Simulation summary

Within HSE06, HgBeS2 (#33) is found to have an electronic permittivity of 6.18, a refractive index of 2.49, a birefringence of 0.102, a reflectance below the gap of 0.182 and an electronic polarisability of 11.6 Å³ per formula unit.
Tl2BaMo2O8 (#166) was studied in r2SCAN (remark: has imaginary modes), where its electronic permittivity equals 3.85, its refractive index equals 1.96, its birefringence equals 0.006, its reflectance below the gap equals 0.106, its electronic polarisability equals 27.2 Å³ per formula unit and its highest polar longitudinal frequency equals 923 cm-1.
Within HSE06, Y3AlO6 (R-3) is found to have an electronic permittivity of 3.51, a refractive index of 1.87, a birefringence of 0.016, a reflectance below the gap of 0.092 and an electronic polarisability of 14.2 Å³ per formula unit.
GaC4N2H4Cl3 (#15) was studied in r2SCAN and r2SCAN+rVV10, where its electronic permittivity equals 2.91, its ionic permittivity equals 1.69, its refractive index equals 1.71, its birefringence equals 0.123, its reflectance below the gap equals 0.068 and its electronic polarisability equals 18.1 Å³ per formula unit.
PdSeS (P212121) was studied in r2SCAN and r2SCAN+rVV10, where its electronic permittivity equals 13.3, its ionic permittivity equals 0.77, its refractive index equals 3.65, its birefringence equals 1.241, its reflectance below the gap equals 0.325 and its electronic polarisability equals 11.8 Å³ per formula unit.
Within HSE06, NaGaH3BP2O10 (#15) is found to have an electronic permittivity of 2.57, a refractive index of 1.60, a birefringence of 0.045, a reflectance below the gap of 0.054 and an electronic polarisability of 14.0 Å³ per formula unit.
Within r2SCAN, Ce2N2Se (P-3m1) is found to have an electronic permittivity of 11.7, an ionic permittivity of 21.3, a refractive index of 3.42, a birefringence of 0.089, a reflectance below the gap of 0.300 and an electronic polarisability of 17.4 Å³ per formula unit.
Within r2SCAN, CuHg2BS4 (#82) is found to have an electronic permittivity of 10.1, an ionic permittivity of 8.95, a refractive index of 3.17, a birefringence of 0.311, a reflectance below the gap of 0.271 and an electronic polarisability of 27.6 Å³ per formula unit.
As measured, NaSi2O4(OH)·H2O (Fdd2) has a refractive index of 1.523 (at 589 nm, greatest principal value). NaSi2O4(OH)·H2O (#43) was studied in r2SCAN, where its electronic permittivity equals 2.29, its ionic permittivity equals 2.74, its refractive index equals 1.51, its birefringence equals 0.025, its reflectance below the gap equals 0.042 and its electronic polarisability equals 9.25 Å³ per formula unit.
CoNb2O6 (Pbcn) was studied in r2SCAN+U and HSE06, where its electronic permittivity equals 4.93, its ionic permittivity equals 18.9, its refractive index equals 2.22, its birefringence equals 0.117, its reflectance below the gap equals 0.144 and its electronic polarisability equals 13.9 Å³ per formula unit.
Within r2SCAN+U and PBEsol+U, delafossite cuprous ferrite (#166) is found to have an electronic permittivity of 10.2, an ionic permittivity of 7.43, a refractive index of 3.19, a birefringence of 0.112, a reflectance below the gap of 0.273 and an electronic polarisability of 8.22 Å³ per formula unit.
Within r2SCAN, β-sodium diuranate (remark: has imaginary modes) is found to have an electronic permittivity of 4.03, a refractive index of 2.01, a birefringence of 0.351, a reflectance below the gap of 0.112, an electronic polarisability of 19.2 Å³ per formula unit and a highest polar longitudinal frequency of 886 cm-1.
Sc2Te3 (P21/m) was studied in r2SCAN and r2SCAN+rVV10, where its electronic permittivity equals 11.0, its ionic permittivity equals 8.11, its refractive index equals 3.32, its birefringence equals 0.372, its reflectance below the gap equals 0.288 and its electronic polarisability equals 27.5 Å³ per formula unit.
Within r2SCAN and r2SCAN+rVV10, Cu2CrS4 (#121) is found to have an electronic permittivity of 8.98, an ionic permittivity of 0.57, a refractive index of 3.00, a birefringence of 0.534, a reflectance below the gap of 0.250 and an electronic polarisability of 23.5 Å³ per formula unit.
SrInAlF6 (#149) was studied in HSE06, where its electronic permittivity equals 2.24, its refractive index equals 1.50, its birefringence equals 0.017, its reflectance below the gap equals 0.040 and its electronic polarisability equals 11.1 Å³ per formula unit.
FeCr(PO4)2 (#11) was studied in HSE06, where its electronic permittivity equals 3.53, its refractive index equals 1.88, its birefringence equals 0.059, its reflectance below the gap equals 0.093 and its electronic polarisability equals 14.5 Å³ per formula unit.
KHTeOF4 (#4) was studied in HSE06, where its electronic permittivity equals 2.20, its refractive index equals 1.48, its birefringence equals 0.061, its reflectance below the gap equals 0.038 and its electronic polarisability equals 8.40 Å³ per formula unit.
NaBaBO3 (#12) was studied in HSE06, where its electronic permittivity equals 2.87, its refractive index equals 1.69, its birefringence equals 0.049, its reflectance below the gap equals 0.066 and its electronic polarisability equals 7.42 Å³ per formula unit.
Within r2SCAN, MgGeAs2 (I-42d) is found to have an electronic permittivity of 10.0, an ionic permittivity of 2.09, a refractive index of 3.17, a birefringence of 0.146, a reflectance below the gap of 0.270 and an electronic polarisability of 17.7 Å³ per formula unit.
Within r2SCAN and HSE06, Ag5(BF4)2F4 (P-1) is found to have an electronic permittivity of 2.72, an ionic permittivity of 3.93, a refractive index of 1.65, a birefringence of 0.142, a reflectance below the gap of 0.060 and an electronic polarisability of 21.7 Å³ per formula unit.
InOCl (Pmmn) was studied in r2SCAN and r2SCAN+rVV10, where its electronic permittivity equals 3.45, its ionic permittivity equals 3.72, its refractive index equals 1.86, its birefringence equals 0.130, its reflectance below the gap equals 0.090 and its electronic polarisability equals 6.23 Å³ per formula unit.
C4H10CdCl4F6N2 (C2/c) was studied in HSE06, where its electronic permittivity equals 2.45, its refractive index equals 1.56, its birefringence equals 0.056, its reflectance below the gap equals 0.048 and its electronic polarisability equals 25.0 Å³ per formula unit.
Ca2ZnFeSi4O12 (#5) was studied in HSE06, where its electronic permittivity equals 2.97, its refractive index equals 1.72, its birefringence equals 0.032, its reflectance below the gap equals 0.071 and its electronic polarisability equals 21.2 Å³ per formula unit.
Ca5MgS6 (#12) was studied in r2SCAN, where its electronic permittivity equals 4.66, its ionic permittivity equals 7.94, its refractive index equals 2.16, its birefringence equals 0.001, its reflectance below the gap equals 0.135 and its electronic polarisability equals 35.0 Å³ per formula unit.